{"formula": "C9H6BrClO", "sg": "P21/c", "xc": "r2SCAN+rVV10", "energy above hull (E_hull) [meV per atom]": 219, "cohesive energy [eV/atom]": 5.06, "mass density [g/cm^3]": 1.95}
{"formula": "monticellite (CaMgSiO₄)", "xc": "an estimate of Ce³⁺'s light (PBEsol ΔSCF and a learned potential's force constants)", "predicted Stokes shift ΔS of the Ce³⁺ activator [eV]": 0.24, "estimated FWHM of each of the two Ce³⁺ emission bands at 300 K [meV]": 212}
{"formula": "trigonal Ag₂F(101̄0)/NaCl-type NdN(100) interface", "xc": "r2SCAN+rVV10 with HSE06 band edges", "remark": "this method failed a lab check: a barrier's change between two metals on one substrate; 4f levels left out", "Schottky barrier Φn [eV]": 0.27, "Schottky barrier Φp [eV]": 0.22}
{"formula": "tetragonal Cr1 Mg6 O8 V1", "sg": "P4/mmm", "case": "neutral Vac(Mg) defect (site 1 of 3), 32-atom simulation cell", "xc": "r2SCAN-L", "near-Fermi-level density of states (DOS, window half-width ≈ 0.4 eV) [states/eV per atom]": 0.164, "spin polarisation in the vicinity of the Fermi level [%]": -47.71, "total spin magnetic moment of the cell [μB]": 1.092, "highest spin magnetic moment among all atomic sites [μB]": 3.040}